{"formula": "rock-salt potassium iodide", "xc": "r²SCAN+rVV10", "volume [Å3/atom]": 43, "expt.": "volume 44.09 Å³/atom (diffraction)"}
{"formula": "cubic rubidium fluoride (100)/cubic barium stannate (100) heterojunction, lattice match 3", "xc": "r²SCAN+rVV10 with HSE06 band edges", "valence band step from BaSnO3 to RbF [eV]": -2.77, "conduction band step from BaSnO3 to RbF [eV]": 2.39}
{"formula": "WFeB", "sg": "P-62m", "xc": "r²SCAN with spin–orbit coupling", "orbital contribution to the W magnetic moment with spins oriented along the c axis [Bohr magnetons]": -0.010, "orbital contribution to the Fe magnetic moment with spins oriented along the c axis [Bohr magnetons]": 0.092, "orbital magnetic moment of tungsten with spins along [120] [Bohr magnetons]": -0.010, "orbital magnetic moment of iron with spins along [120] [Bohr magnetons]": 0.080}
{"formula": "ordered Sn0.25Ge1.75C", "sg": "P3m1", "xc": "PET-MAD-S 1.6 (machine-learned potential)", "lowest optical-branch frequency at the BZ center (negative for an imaginary mode) [cm-1]": 51.39}
{"formula": "BiSnSbO6", "sg": "P312", "case": "vacancy on the Bi sublattice", "xc": "r²SCAN with HSE06 band edges", "transition level ε(3-/2-) measured from the VBM [eV]": 0.76, "transition level ε(3-/2-) measured down from the CBM [eV]": 2.69}
{"formula": "LaRh2Cu4", "sg": "I4/mmm", "xc": "r²SCAN", "TC [K]": 267, "TMF [K]": 528, "paramagnetic Curie–Weiss temperature [K]": 528, "bandwidth of spin-wave excitations [meV]": 870}
{"formula": "Sc3PtAu2", "sg": "P4/mmm", "xc": "r²SCAN", "formation enthalpy [eV/atom]": -1.0}
{"formula": "Y2SbTe", "sg": "R-3m", "xc": "r²SCAN", "theoretical density [g/cc]": 5.97, "energy relative to competing phases [meV/atom]": -4, "cohesive energy Ec [eV/atom]": 4.78, "DOS at the Fermi level [per eV per atom]": 0.40}
{"formula": "TlICl4", "sg": "Fddd", "xc": "r²SCAN+rVV10 shifted to the HSE06 gap", "threshold energy for direct absorption of 1 per micrometer [eV]": 3.07, "calculated onset–gap separation (E_onset − E_gap) [eV]": 0.37, "threshold energy for direct absorption of 10 per micrometer [eV]": 3.76, "direct-transition absorption coefficient α(589 nm) [per μm]": 0.00, "ideal solar cell efficiency for a 0.5 μm thick absorber with direct absorption only [%]": 3.0}
{"formula": "ThCr2Si2-type BaCo2As2", "sg": "I4/mmm", "xc": "r²SCAN", "principal component of the electric field gradient at the barium site [×10²¹ V/m²]": -8.24, "EFG asymmetry (Ba)": 0.18, "unsigned quadrupole coupling constant (QCC) of Ba [MHz]": 47.0, "highest zero-field quadrupole resonance frequency of the Ba nuclei [MHz]": 23.6, "principal component of the electric field gradient at the cobalt site [×10²¹ V/m²]": -1.74, "EFG asymmetry (Co)": 0.87}
{"formula": "amorphous Co–Fe–Ta (69 at.% Co, 17 at.% Fe and 14 at.% Ta)", "xc": "r²SCAN", "remark": "a learned potential made the glass; some cells are partly ordered", "mass per unit volume [g/cc]": 10.4}
{"formula": "okayamalite (Ca2SiB2O7)", "case": "N atom occupying an O lattice site, site 8f at 0.08 0.18 0.81", "xc": "r²SCAN with HSE06 band edges", "transition level ε(+/2+) measured down from the CBM [eV]": 7.10, "transition level ε(0/+) measured from the VBM [eV]": 1.11, "transition level ε(0/+) measured down from the CBM [eV]": 6.61, "transition level ε(-/0) measured from the VBM [eV]": 2.59, "transition level ε(-/0) measured down from the CBM [eV]": 5.13}